Simulation summary

HSE06+D3 run on FeGaI6 [Cm] finished: lattice constant a = 13.65 Å, lattice constant b = 8.475 Å, lattice constant c = 7.807 Å, density = 3.896 g/cm³, mean distance to the nearest neighbour = 2.527 Å, β of the conventional cell = 123.2 °
DFT-r2SCAN run on Zr4PtAg [P4/mmm] finished: lattice constant a = 3.333 Å, lattice constant c = 11.17 Å, density = 8.936 g/cm³, mean distance to the nearest neighbour = 2.952 Å, mean distance from Ag to its 12 nearest neighbours = 3.123 Å
r2SCAN0 run on spinel HgCr2Se4 finished: lattice constant a = 10.797 Å; vs lab value: a = 10.753 Å (cubic)
optB88-vdW run on inverse spinel MgIn2S4 [Imma] finished: lattice constant a = 7.703 Å, lattice constant b = 7.627 Å, lattice constant c = 10.790 Å
DFT-HSE06 run on ZnWO4 [P2/c] finished: lattice constant a = 4.697 Å, lattice constant b = 5.751 Å, lattice constant c = 4.908 Å, cell angle β = 90.83 degrees; vs lab value: a = 4.693, b = 5.721, c = 4.928 Å (diffraction, on the paper's own axes)
DFT-r2SCAN run on Y2Mn2Ga2C [C2/m] finished: lattice constant a = 11.27 Å, lattice constant b = 3.836 Å, lattice constant c = 7.197 Å, density = 5.817 g/cm³, mean distance to the nearest neighbour = 2.283 Å, β of the conventional cell = 126.3 °
DFT-r2SCAN run on Mo3Zn2N [P4132], oxygen atom occupying a nitrogen lattice site, site fraction 1/4 finished: lattice constant a = 6.778 Å, mean distance from the doped site to its 6 nearest neighbours = 2.153 Å, change in volume per atom = 0.321 %
DFT-r2SCAN run on Sn6SiC [P3m1] finished: lattice constant a = 4.280 Å, lattice constant c = 14.29 Å, density = 5.513 g/cm³, mean distance to the nearest neighbour = 2.525 Å, shortest distance from C to its first shell of neighbours = 2.188 Å, longest distance from C to its first shell of neighbours = 2.188 Å
DFT-HSE06 run on Cs3RbAs4H4 [P1], at 3 GPa finished: lattice constant a = 6.306 Å, lattice constant b = 7.207 Å, lattice constant c = 7.213 Å, density = 4.553 g/cm³, mean distance to the nearest neighbour = 2.028 Å, shortest distance from Cs to its first shell of neighbours = 2.990 Å
DFT-r2SCAN run on CdZn3STe3 [Pmm2], selenium atom occupying a tellurium lattice site (next to 2 Cd and 2 Zn), site fraction 1/12 finished: lattice constant a = 4.247 Å, lattice constant b = 8.586 Å, lattice constant c = 5.965 Å, mean distance from the doped site to its 4 nearest neighbours = 2.593 Å, change in volume per atom = -1.267 %
DFT-r2SCAN run on In2Ga5As2Sb5 [P1], Sn substituting for Ga (site 2 of 5), 1 in 10 finished: lattice constant a = 4.402 Å, lattice constant b = 9.698 Å, lattice constant c = 10.64 Å, mean distance from the doped site to its 4 nearest neighbours = 2.751 Å, change in volume per atom = 2.326 %
DFT-HSE06 run on BaAgP [P-6m2], -1.5% uniaxial strain along [0001] finished: lattice constant a = 4.477 Å, lattice constant c = 4.483 Å, density = 5.895 g/cm³, mean distance to the nearest neighbour = 2.863 Å, shortest distance from P to its first shell of neighbours = 2.585 Å, longest distance from P to its first shell of neighbours = 2.585 Å
DFT-PBEsol run on Au5InSn6 [P-3m1] finished: lattice constant a = 4.273 Å, lattice constant c = 18.11 Å
r2SCAN+D3 run on TbFeO3 [Pnma] finished: lattice constant a = 5.598 Å, lattice constant b = 7.586 Å, lattice constant c = 5.266 Å; vs lab value: a = 5.33, b = 5.6, c = 7.65 Å (orthorhombic perovskite, single crystal, 300 K, Pbnm setting, x-ray diffraction, on the paper's own axes)
DFT-PBEsol run on γ2-Cr5Al8, gallium atom occupying an aluminum lattice site (next to 9 Al and 3 Cr), site fraction 1/16 finished: lattice constant a = 12.74 Å, lattice constant c = 7.700 Å, mean distance from the doped site to its 12 nearest neighbours = 2.646 Å, change in volume per atom = 0.074 %
BLYP run on Ba5Ta4O15 [P-3m1] finished: lattice constant a = 5.907 Å, lattice constant c = 12.118 Å; vs lab value: a = 5.79, c = 11.75 Å (Ba5Ta4O15 type)
DFT-r2SCAN run on Ti7CoCu8 [Pmm2], -1.5% [001] uniaxial strain finished: lattice constant a = 3.117 Å, lattice constant b = 12.26 Å, lattice constant c = 5.733 Å, density = 6.839 g/cm³, mean distance to the nearest neighbour = 2.529 Å, shortest distance from Co to its first shell of neighbours = 2.446 Å
DFT-r2SCAN run on Cu4Al2InBS8 [C2], (001)-plane biaxial strain: -1% finished: lattice constant a = 7.347 Å, lattice constant b = 10.24 Å, lattice constant c = 7.516 Å, density = 4.055 g/cm³, mean distance to the nearest neighbour = 2.175 Å, shortest distance from Cu to its first shell of neighbours = 2.258 Å
DFT-r2SCAN run on Nb3Mo2Co [P4/mmm] finished: lattice constant a = 3.192 Å, lattice constant c = 9.350 Å, density = 9.228 g/cm³, mean distance to the nearest neighbour = 2.730 Å, mean distance from Co to its 14 nearest neighbours = 2.894 Å
DFT-PBEsol run on MoWCr4 [Pmma] finished: lattice constant a = 4.757 Å, lattice constant b = 4.757 Å, lattice constant c = 6.735 Å, density = 10.63 g/cm³, mean distance to the nearest neighbour = 2.513 Å
r2SCAN+D3(BJ) run on 2H-TaS2 [P63/mmc] finished: lattice constant a = 3.319 Å, lattice constant c = 12.10 Å, density = 7.050 g/cm³, mean distance to the nearest neighbour = 2.466 Å, shortest distance from S to its first shell of neighbours = 2.466 Å, longest distance from S to its first shell of neighbours = 2.466 Å; vs lab value: a = 3.315, c = 12.1 Å (2s), density 6.86 g/cm³ (hexagonal)
DFT-HSE06 run on LiO [P42/mnm] finished: lattice constant a = 4.774 Å, lattice constant c = 3.399 Å
DFT-r2SCAN run on SrMo8C9 [R3m], far pair finished: lattice constant a = 8.981 Å, lattice constant c = 17.06 Å, shortest distance between the two Sr atoms = 5.185 Å
r2SCAN+rVV10 run on Heusler LiPd2Ge [Fm-3m] finished: lattice constant a = 6.001 Å; vs lab value: a = 6.01 Å (Heusler (L2_1A type), X-ray diffraction)